Experimental results

As measured, MoN (hexagonal, N superlattice, P63mc, Z = 8) is found to have a cell volume of 159.2 Å³.
As measured, LaFeSi (Cu2Sb type, P4/nmm, 6 atoms per cell) is found to have a cell volume of 117.9 Å³.
As measured, LaNi2 (Fd-3m, Z = 8, diffraction) is found to have a cell volume of 403.1 Å³.
As measured, NpB3O8 (Pca21, 48 atoms per cell, 100 K, diffraction) is found to have a cell volume of 613.6 Å³.
RbClO3 (R3m, hexagonal axes, 15 atoms per cell) was studied experimentally, and its cell volume equals 262.5 Å³.
HoCuAs2 (P4/nmm, Z = 2, diffraction) was studied experimentally, and its cell volume equals 146.7 Å³.
As measured, CoH8C6O4 (P2/c, 76 atoms per cell, 295 K, diffraction) is found to have a cell volume of 719.6 Å³.
As measured, WCl6 (α, R-3, hexagonal axes, 21 atoms per cell) is found to have a cell volume of 535.7 Å³.
As measured, Fe2O3 (R-3c, hexagonal axes, Z = 6, diffraction) is found to have a cell volume of 301.3 Å³.
Er3Ni6Al2 (Ce3Ni6Si2 type, Im-3m, Z = 4) was studied experimentally, and its cell volume equals 700.2 Å³.
As measured, MgCo2O4 (Fd-3m, 56 atoms per cell, powder, experimental value quoted from an earlier compilation) is found to have a cell volume of 532.8 Å³.
Eu2SiS4 (P21/m, Z = 2, diffraction) was studied experimentally, and its cell volume equals 335.2 Å³.
Tl2CdGeSe4 (I-42m, 16 atoms per cell, powder X-ray diffraction) was studied experimentally, and its cell volume equals 431.9 Å³.
Bi3Te2S (alloy, P-3m1, 12 atoms per cell, least-squares refinement of published X-ray powder data) was studied experimentally, and its cell volume equals 376.7 Å³.
As measured, PrP (Fm-3m, 8 atoms per cell, diffraction) is found to have a cell volume of 206.2 Å³.
As measured, LaMg3 (BiF3 type (D03), Fm-3m, 16 atoms per cell) is found to have a cell volume of 418.5 Å³.